Computed values

Experiment gives LiSbO3 (Pnna) a volume of 10.78 Å³/atom (diffraction). When LiSbO3 (space group Fddd) is calculated with DFT-PBE, the mean atomic volume is 12.4 A^3/atom.
In experiments on ZnO (Fm-3m), the bulk modulus is 202.5 GPa (powder, 300 K, high-pressure X-ray diffraction). We ran PET-OMAD-S (machine-learned potential) on rock-salt ZnO (space group Fm-3m) and found that its bulk modulus is 172 GPa.
When Heusler LiAg2Sn is calculated with PET-OMat-S (machine-learned potential) (remark: without LO-TO splitting), the ω_max(Γ) is 256 cm-1.
We ran DFT-PBE on Li2CaGeO4 (space group I-42m, tetragonal) (ε_biax = +3% in the (001) plane) and found that its energy difference ΔE with respect to the unstrained lattice is 8.474 meV per atom and its avg. in-plane stress (+ = tension) is 3.924 GPa.